Computed values

Task: estimate the r²SCAN result for tetragonal SmPd6In in I4/mmm.
Answer: volume 16.9 Å³/atom

Q: What does GGA-PBE give for hcp Y?
A: The volume is 32.8 Å³/atom.
In the lab, it shows a volume of 33.79 Å³/atom (diffraction).

Q: What does r²SCAN give for rock salt CsCl?
A: The volume is 43.0 Å³/atom.
In experiments on CsCl (Fm-3m), the volume is 43.24 Å³/atom (diffraction).

Q: What does DFT-LDA give for LaSF in P4/nmm (+3% biaxial strain in the (001) plane)?
A: The volume is 18.6 Å³/atom.
In the lab, unstrained LaSF (P4/nmm) shows a volume of 19.09 Å³/atom (diffraction).

Q: What does PBE+D3 give for zinc-blende AlAs in F-43m (-0.5% uniaxial strain along [001]) (remark: doubtful)?
A: The volume is 23.0 Å³/atom.
Measurements on unstrained AlAs (F-43m) find a volume of 22.67 Å³/atom (diffraction).

Task: estimate the GGA-PBEsol result for La2ZnVO6 in P4/mmm.
Answer: volume 11.7 Å³/atom

Task: estimate the GGA-PBE result for elpasolite Cs2LiYCl6.
Answer: volume 29.9 Å³/atom
In experiments on it, the volume is 28.82 Å³/atom (diffraction).

Q: What does GGA-PBE give for cubic perovskite CsCaBr3 in Pm-3m?
A: The volume is 38.5 Å³/atom.